* Sr6YGa(BO3)6 (R-3, No. 148), (3-2-12) surface, outermost layer O, subsurface O and 2 O, from the bulk band edges: r2SCAN meta-GGA surface ionization energy 6.29 eV
* PtSi3P2 (P1, No. 1), H in an interstitial position, defect formation energy minimized over growth conditions: r2SCAN with HSE06 band edges (remark: further charges may be stable) formation energy with Fermi level at valence band top (charge +1) 0.87 eV, formation energy with Fermi level at valence band top (charge -1) 2.75 eV
* Ca2RuAl3 (P63/mmc), 99Ru Mössbauer spectrum: r2SCAN meta-GGA isomer shift against Ru metal (Ru) -0.26 mm/s, quadrupole coupling (Ru) -0.41 mm/s, field gradient Vzz (Ru) -5.26 ×10²¹ V/m², field gradient's asymmetry (Ru) 0.00
* ZnCuTeF (P4/nmm, No. 129): SCAN+rVV10 formation energy -0.81 eV per atom
* Sr3Al3Ge2SbO14 (P321), N on O's site, site 6g at 0.16 0.7 0.33, in the growth that favours it most: r2SCAN with HSE06 band edges formation energy with Fermi level in mid gap 3.40 eV
* Th(C2O4)2·2H2O (C2/c, No. 15): r2SCAN+rVV10 shifted to the HSE06 gap onset of direct absorption at 1 per μm 5.31 eV, calculated onset above band gap 0.13 eV, onset of direct absorption at 10 per μm 6.09 eV, direct absorption at 589 nm 0.00 per μm, efficiency of an ideal solar cell 0.5 μm thick by direct absorption 0.0 %
* MnSn3O8 (R-3m, No. 166), lattice fixed to that of MnPt3O8: HSE06+BSE binding energy of the lowest direct exciton 1.351 eV, energy of the lowest bright exciton 2.424 eV
* Cs2ReCl4F2 (C2/m, No. 12): r2SCAN+rVV10 calculated least direct gap 1.77 eV, calculated band gap with spin-orbit coupling 1.63 eV
* BaOs(PO4)2 (C2/m, No. 12): r2SCAN meta-GGA hole mass (along c) 4.7 m_e, hole mass (along b) 5.0 m_e, hole mass (normal to the bc plane) 22 m_e
* monoclinic CaGe2O5, -3% uniaxial strain parallel to [010]: r2SCAN meta-GGA lattice constant a 6.623 Å, lattice constant b 8.524 Å, lattice constant c 6.953 Å, density 4.891 g/cm³, mean distance to the nearest neighbour 1.829 Å, shortest distance from Ge to its first shell of neighbours 1.745 Å; vs experiment: unstrained CaGe2O5 (phase not stated): density = 4.86 g/cm³
* CsErS2 (P6_3/mmc, No. 194): r2SCAN+rVV10 volume 27.9 Å³ per atom
* ordered BaTe0.5Se0.5 (R-3m, No. 166), (21-34) surface, outermost layer Ba2TeSe, subsurface Ba2TeSe, from the bulk band edges: r2SCAN+rVV10 surface electron affinity 2.52 eV
* FeCo (Fd-3m, No. 227): r2SCAN meta-GGA shear modulus 109 GPa, Young's modulus 276 GPa, Poisson ratio 0.27, density 8.40 g/cm³, hydrostatic bulk modulus 198 GPa, universal anisotropy index 0.52; vs experiment: FeCo (wairauite, Pm-3m): density = 8.23 g/cm³ (calculated from X-ray cell); FeCo (Pm-3m): bulk modulus = 188 GPa (300 K)
* non-crystalline Te-Ge-As (33 at.% Ge and 6 at.% As, balance Te): r2SCAN+D3 (remark: a learned potential made the glass) formation energy 0.054 eV/atom
* dicalcium hexaborate (Ca2B6O11) (P2_1/c, No. 14), interstitial B: r2SCAN with HSE06 band edges (remark: further charges may be stable) zero phonon line (electron capture at charge +3) 4.47 eV, relaxation energy (electron capture at charge +3) 2.35 eV, mean phonon energy (electron capture at charge +3) 74 meV, lower bound on the Huang Rhys factor (electron capture at charge +3) 31.7, classical barrier to nonradiative capture (electron capture at charge +3) 0.47 eV, emission peak if radiative (electron capture at charge +3) 2.11 eV
* 2D heterostructure Mo0.75W0.25S2/MoSe2: r2SCAN+rVV10 binding energy 17.53 meV/Å², spacing 3.446 Å, interface dipole 0.012 eV
* LaY2Ni (P4/mmm, No. 123): r2SCAN meta-GGA mean Bader basin volume (La) 39.1 Å³, mean Bader basin volume (Y) 21.1 Å³, mean Bader basin volume (Ni) 27.6 Å³
* Ta4V2FeRu (P4/mmm), 1 + 1 superlattice: TASK magnetic moment 0.07 μB per atom
* NaDySe2 (R-3m, No. 166), Mg incorporated on the Dy sublattice, defect formation energy minimized over growth conditions: r2SCAN+rVV10 with HSE06 band edges (remark: further charges may be stable) formation energy with Fermi level in mid gap -0.20 eV
* Ba2SnBi2 (Immm, No. 71): r2SCAN+rVV10 states at Fermi level with spin-orbit coupling 0.52 per eV per atom
* NaTl2MnCl5 (Cmc2_1, No. 36): r2SCAN+U+rVV10 energy above hull 56 meV/atom, density 4.64 g/cm³, formation energy with spin-orbit coupling -1.449 eV/atom
* ordered GeTe0.2Se0.8 (C2/m, No. 12): GW (G0W0 from HSE06) calculated least direct gap 0.45 eV, quasiparticle weight at valence top 0.77, quasiparticle weight at conduction bottom 0.78, calculated band gap with spin-orbit coupling 0.37 eV, calculated least direct gap with spin-orbit coupling 0.40 eV
* Cs3W2NCl10 (I4/mmm, No. 139): r2SCAN+U+rVV10 magnetic moment 0.00 μB per atom
* Nb2Co6B (Fm-3m, No. 225): r2SCAN meta-GGA shear modulus 106 GPa, Young's modulus 275 GPa, Poisson ratio 0.29, density 9.07 g/cm³, hydrostatic bulk modulus 222 GPa, universal anisotropy index 0.01